Crystal & Space group & Case & Method & Result & experiment \\
\hline
orthorhombic copper diselenide (CuSe2) & - & - & GGA-PBEsol & lowest ω$_{opt}$(Γ) (< 0 if imaginary) 61.46 cm⁻¹; average linear thermal expansion coefficient at room temperature 13.34 10⁻⁶/K; average Grüneisen parameter at room temperature 1.485; C$_{p}$(300 K) 74.25 J/(mol K); S_298.15 116.52 J/(mol K) & - \\
rocksalt thallous bromide (TlBr) & - & - & PET-OMAD-S (machine-learned potential) & average linear thermal expansion coefficient at room temperature 31.54 10⁻⁶/K; average Grüneisen parameter at room temperature 1.733; C$_{p}$(300 K) 52.02 J/(mol K); S_298.15 123.34 J/(mol K) & TlBr (Pm-3m): linear thermal expansion coefficient 51.2 10⁻⁶/K (99.999% purity), Grüneisen parameter 2.76, standard entropy 120.5 J/(mol K) (298.15 K, evaluated compilation); TlBr (cubic, Pm-3m): heat capacity 50.54 J/(mol K) (single crystal) \\
rocksalt sodium bromide (NaBr) & Fm$\bar{3}$m, cubic & - & DFT-LDA & average linear thermal expansion coefficient at room temperature 34.44 10⁻⁶/K; average Grüneisen parameter at room temperature 1.664; C$_{p}$(300 K) 50.84 J/(mol K); S_298.15 82.46 J/(mol K) & linear thermal expansion coefficient 42 10⁻⁶/K (rocksalt, 293 K), Grüneisen parameter 1.56 (298.15 K, thermodynamic), heat capacity 51.38 J/(mol K) (298 K), standard entropy 86.82 J/(mol K) (B1, 298 K) \\
DyPd2In & Fm-3m & - & a learned potential, quasi-harmonic to first order, at constant pressure, on a structure that the potential relaxed and DFT didn't & C$_{p}$ at room temperature (MLIP) 101.2 J/(mol K) & - \\
rocksalt strontium monotelluride (SrTe) & Fm$\bar{3}$m, cubic & - & DFT-LDA & average linear thermal expansion coefficient at room temperature 14.23 10⁻⁶/K; average Grüneisen parameter at room temperature 1.442; C$_{p}$(300 K) 49.74 J/(mol K); S_298.15 89.70 J/(mol K) & - \\
rhombohedral Mg$_{2}$YB$_{6}$ & R$\bar{3}$m, rhombohedral & - & GGA-PBEsol & average linear thermal expansion coefficient at room temperature 7.417 10⁻⁶/K; average Grüneisen parameter at room temperature 1.284; C$_{p}$(300 K) 153.54 J/(mol K); S_298.15 117.27 J/(mol K) & - \\
tetragonal ZnPtScLu & P4/nmm, tetragonal & - & r2SCAN, quasi-harmonic to first order, at constant pressure & heat capacity at constant pressure at room temperature (r2SCAN) 100.0 J/(mol K) & - \\
trigonal Pb$_{3}$STe$_{2}$ & P$\bar{3}$m1, trigonal & - & PET-OMAD-S (machine-learned potential) & lowest ω$_{opt}$(Γ) (< 0 if imaginary) 41.41 cm⁻¹; average linear thermal expansion coefficient at room temperature 26.47 10⁻⁶/K; in-plane (⊥ c) coefficient of linear thermal expansion at room temperature -23.63 10⁻⁶/K; linear thermal expansion coefficient parallel to the c axis at room temperature 126.7 10⁻⁶/K; average Grüneisen parameter at room temperature 2.694; C$_{p}$(300 K) 156.96 J/(mol K) & - \\
AlB2-type tantalum diboride (TaB2) & P6/mmm, hexagonal & - & PET-OMAD-S (machine-learned potential) & average linear thermal expansion coefficient at room temperature 7.871 10⁻⁶/K; average Grüneisen parameter at room temperature 2.047; C$_{p}$(300 K) 51.00 J/(mol K); S_298.15 48.78 J/(mol K) & linear thermal expansion coefficient 8.2 10⁻⁶/K (300 to 1300 K), heat capacity 48.12 J/(mol K) (298.15 K), standard entropy 46 J/(mol K) (hexagonal, 298 K) \\
orthorhombic cobalt disulphide (CoS$_{2}$) & Pnnm, orthorhombic & double counting: fixed, kelvin: 600 & PBEsol+DMFT at 600 K with a fixed double counting & DMFT magnetic-ion character of the band-edge states (lesser of the two edge values, 0 if there is no gap or a broad band defines it) 0.0 %; electronic heat capacity coefficient by DMFT 23.7 mJ/(mol K²) & CoS2 (Pa-3): Sommerfeld coefficient 25.8 mJ/(mol K²) (single crystal) \\
B1 rubidium fluoride (RbF) & - & - & GGA-PBEsol & average linear thermal expansion coefficient at room temperature 34.63 10⁻⁶/K; average Grüneisen parameter at room temperature 1.661; C$_{p}$(300 K) 50.62 J/(mol K); S_298.15 80.84 J/(mol K) & linear thermal expansion coefficient 27 10⁻⁶/K (rock-salt), Grüneisen parameter 1.427 (rock salt, 300 K, pulse ultrasonic), heat capacity 50.6 J/(mol K) (298.15 K), standard entropy 18 cal/(mol K) (298 K) \\
AlB2-type yttrium diboride (YB2) & - & - & PET-OMAD-S (machine-learned potential) & lowest ω$_{opt}$(Γ) (< 0 if imaginary) 349.3 cm⁻¹; average linear thermal expansion coefficient at room temperature 7.387 10⁻⁶/K; in-plane (⊥ c) coefficient of linear thermal expansion at room temperature 7.933 10⁻⁶/K; linear thermal expansion coefficient parallel to the c axis at room temperature 6.295 10⁻⁶/K; average Grüneisen parameter at room temperature 1.347; C$_{p}$(300 K) 54.57 J/(mol K) & linear thermal expansion coefficient 8.5 10⁻⁶/K (along c, 300 to 900 K), linear thermal expansion coefficient 9.4 10⁻⁶/K (in the basal plane, 300 to 900 K), linear thermal expansion coefficient 8.5 10⁻⁶/K (along c, 300 to 900 K) \\